## pentavanadium octasulfide (V₅S₈) [C2/m, monoclinic], +1.5% biaxial strain in the (100) plane, other dimensions held
PBEsol+DMFT results
electronic heat capacity coefficient: 75.65 mJ/(mol K²)

## Fe6Co [I4/mmm]
DFT-r2SCAN results
E_hull: 2 meV per atom
cohesive energy: 4.75 eV/atom
DOS at the Fermi level: 0.59 per eV per atom
Sommerfeld parameter γ from the bare DOS at E_F: 9.66 mJ/(mol K²)
theoretical density: 8.06 g/cm³

## Ca₂Ni₄InSb₃ [P-4m2, tetragonal]
DFT-r2SCAN results
E_hull: 31 meV per atom
cohesive energy: 3.81 eV/atom
DOS at the Fermi level: 0.55 per eV per atom
Sommerfeld parameter γ from the bare DOS at E_F: 12.9 mJ/(mol K²)
theoretical density: 6.78 g/cm³
ΔH_f (incl. SOC): -0.525 eV/atom

## Pt₄CoAl₅ [P4/mmm, tetragonal]
PBEsol+DMFT results
electronic heat capacity coefficient: 13.03 mJ/(mol K²)

## HgCdTeSe [R3m, rhombohedral]
r2SCAN+rVV10 results
lattice vibrational entropy at 50 K: 52.8 J/(mol K)
lattice vibrational entropy at 100 K: 100.0 J/(mol K)
lattice vibrational entropy at 200 K: 162.0 J/(mol K)
lattice vibrational entropy at 298 K: 200.0 J/(mol K)
lattice vibrational entropy at 600 K: 268.8 J/(mol K)
lattice vibrational entropy at 1000 K: 319.6 J/(mol K)

## TiAgZn4 [P6/mmm]
DFT-r2SCAN results
E_hull: 44 meV per atom
cohesive energy: 2.37 eV/atom
DOS at the Fermi level: 0.47 per eV per atom
Sommerfeld parameter γ from the bare DOS at E_F: 6.60 mJ/(mol K²)
theoretical density: 7.63 g/cm³

## SrAlGe [P6₃/mmc, hexagonal]
DFT-r2SCAN results
E_hull: 0.0 meV per atom
cohesive energy: 3.65 eV/atom
DOS at the Fermi level: 0.44 per eV per atom
Sommerfeld parameter γ from the bare DOS at E_F: 3.09 mJ/(mol K²)
theoretical density: 4.07 g/cm³

## orthorhombic tungsten monoboride, spin-orbit: if heavy
Eliashberg theory (on r2SCAN's linear response, with PBEsol's spin-orbit correction) results
superconducting T_c within the isotropic approximation to Eliashberg theory: 6.3 K
anisotropic Migdal–Eliashberg critical temperature T_c (r²SCAN, SOC-corrected where applicable): 6.7 K
λ: 0.69
r2SCAN logarithmically averaged phonon energy ħω_log, with the spin-orbit coupling correction if any: 23.5 meV
γ (r2SCAN, with SOC correction if any): 3.13 mJ/(mol K²)
clean-limit London penetration depth: 36 nm
experiment: superconducting temperature 2.8 K (by magnetic measurements); WB (I41/amd): Sommerfeld coefficient 2.12 mJ/(mol K²)